monoclinic Tl₃ScSb₂S₆ [C2/m, #12] was studied in r2SCAN+rVV10, where its electron density-of-states effective mass equals 0.52 m₀, its conduction band effective density of states N_c at 300 K equals 9.4e+18 cm⁻³, its spacing of the two lowest CBs equals 1.02 eV, its m_h* equals 0.48 m₀, its hole DOS effective mass equals 1.8 m₀ and its effective density of states at the valence band edge at 300 K equals 6.1e+19 cm⁻³. Within r²SCAN, cubic BaZrO3 [Pm-3m] is found to have an energy above the convex hull of 0.0 meV atom⁻¹, a cohesive energy of 6.85 eV atom⁻¹ and a D_calc of 6.18 g/cc. Measurements on it find a density of 6.232 g/cm³ (perovskite type, X-ray cell volume). Within r2SCAN+rVV10 with HSE06 band edges, a missing selenium atom in orthorhombic Cs₂CdSn₃Se₈ [P2₁2₁2₁, #19] (at (0.03, 0.87, 0.46) on Wyckoff site 4a, growth optimized to form this defect) (remark: further charges may be stable) is found to have a defect formation energy E^f for a mid-gap Fermi level of 0.71 eV. orthorhombic Sc₂S₂Te [Immm, #71] ((100) in-plane biaxial strain of +4.5%) was studied in r²SCAN, where its lowest zone-center optical phonon frequency (negative if imaginary) equals 55.32 cm^-1, its average high-frequency dielectric constant equals 8.439 and its long-wavelength index of refraction (isotropic average) equals 2.905. hexagonal MnPd₃ [P6₃/mmc, #194] was studied in r²SCAN, where its volume per atom equals 14.9 A^3/atom. In experiments on MnPd3 (I4/mmm), the volume is 14.83 Å³/atom (diffraction). Within r²SCAN, monoclinic HoWO₄Cl [C2/m, #12] is found to have an elastic stiffness constant C46 of 6.7 GPa. Within r²SCAN, Ti3Ta2B6 [Cmmm] is found to have a V_zz at the Ta nucleus of 9.10 ×10²¹ V/m², an asymmetry parameter η of the Ta EFG tensor of 0.93, a magnitude of e²qQ/h at the Ta site of 698 MHz and a highest nuclear quadrupole resonance frequency of tantalum of 136 MHz. Within HSE, NbF5 [C2/m] is found to have a computed E_g of 6.98 eV. orthorhombic Y₂AgS [Cmcm, #63] was studied in r²SCAN, where its volume per atom equals 23.1 A^3/atom. Within r²SCAN, orthorhombic SrIr₂B₂ [Fddd, #70] ((001)-plane biaxial strain: +4.5%, cell clamped out of plane) is found to have an average nearest-neighbour interatomic distance of 2.376 Å, a minimum first-shell distance around B of 2.172 Å and a maximum first-shell bond length around boron of 2.205 Å. UHf2Se6 [C2/m] was studied in r2SCAN+rVV10, where its magnetisation μ_0M equals 0.094 T and its degree of spin polarisation at the Fermi energy equals 100 %. Within PBE0, tetragonal AgAuGa₂S₄ [I4̄, #82] (SL with (m, n) = (1, 1)) is found to have a computed E_g of 2.11 eV. Within r²SCAN, Y3Rh2Si4 [C2/m] is found to have a perceptual lightness L* of 73, a CIELAB a* of 2, a CIELAB b* of 1 and a C* value in CIELAB color space of 2. Cd vacancy in CdZn2S3 [Cc] (in the growth that favours it most) was studied in r2SCAN with HSE06 band edges, where its defect formation energy E^f for a mid-gap Fermi level equals 1.66 eV. Within r2SCAN+U, with HSE06's ε∞, double perovskite strontium copper tellurate is found to have a total (electronic + ionic) dielectric constant of 14.3. Within r²SCAN, tetragonal TlCu₂Se₂ [I4/mmm, #139] is found to have an imaginary dielectric function ε_2 (interband only) at 3 eV of 6.5 and an imaginary dielectric function ε_2 (interband only) at 5 eV of 3.8. Within r²SCAN, tetragonal V₄AlSn [P4/mmm, #123] is found to have a V_zz at the Al nucleus of -2.29 ×10²¹ V/m², an asymmetry parameter η of the Al EFG tensor of 0.00, a magnitude of e²qQ/h at the Al site of 8.11 MHz, a highest nuclear quadrupole resonance frequency of aluminum of 2.43 MHz, a V_zz at the Sn nucleus of -12.4 ×10²¹ V/m² and an asymmetry parameter η of the Sn EFG tensor of 0.00. Within r2SCAN shifted to the HSE06 gap, orthorhombic RbBa₂RuO₅ [Immm, #71] is found to have a computed E_onset − E_g of 0.13 eV, an optical absorption edge at 10 μm⁻¹ (direct transitions only) of 2.81 eV, a direct contribution to the absorption coefficient at 589 nm of 0.00 per μm and a theoretical maximum power conversion efficiency of a 0.5 μm thick solar cell from direct absorption of 7.4 %. orthorhombic Sr₃GaAlGe₂ [Imm2, #44] was studied in r²SCAN, where its Drude plasma energy ħΩ_p equals 2.37 eV, its Fermi-surface rms average of v_F equals 4.72 ×10⁵ m/s, its product of resistivity and mean free path equals 43.5 ×10⁻¹⁶ Ω m², its smallest principal plasma frequency equals 0.83 eV, its plasma frequency along the direction where it is highest equals 3.00 eV and its ρλ product along the best axis equals 25.4 ×10⁻¹⁶ Ω m². Within r²SCAN, Ce4O4S3 [Pbam] (at 600 K) is found to have an upper cut-off frequency enclosing 50% of the integrated spectral thermal conductivity κ(ω) for 100 nm grains of 50 cm^-1 and an upper cut-off frequency enclosing 90% of the integrated spectral thermal conductivity κ(ω) for 100 nm grains of 160 cm^-1. tetragonal MnCu₂ [I4/mmm, #139] was studied in OFR2, where its highest magnetic moment on any atom equals 3.59 μB, its magnetisation μ_0M equals 1.22 T, its absolute DOS spin polarization at E_F equals 15 % and its ferromagnetic stabilization energy relative to the lowest competing magnetic order equals 139 meV per magnetic atom. Within r²SCAN, orthorhombic V₅Rh₆Zn [Immm, #71] is found to have a V_zz at the Zn nucleus of 1.26 ×10²¹ V/m², an asymmetry parameter η of the Zn EFG tensor of 0.03, a magnitude of e²qQ/h at the Zn site of 3.72 MHz and a highest nuclear quadrupole resonance frequency of zinc of 1.12 MHz. orthorhombic copper thiophosphate (Cu₃PS₄) [Pmn2₁, #31] ((001) in-plane biaxial strain of +1.6%) was studied in HSE, where its computed E_g equals 2.24 eV. hexagonal Nb₄InC₂N [P6̄m2, #187] was studied in r²SCAN (remark: metallic, and in good metals electrons carry most of the heat), where its ratio of bulk modulus to shear modulus equals 1.69, its speed of longitudinal sound waves equals 6.84 km s⁻¹, its transverse wave speed c_T equals 3.94 km s⁻¹, its average sound speed v_avg equals 4.37 km s⁻¹, its Debye temperature T_D equals 546 K and its minimum lattice thermal conductivity equals 1.4 W/m·K.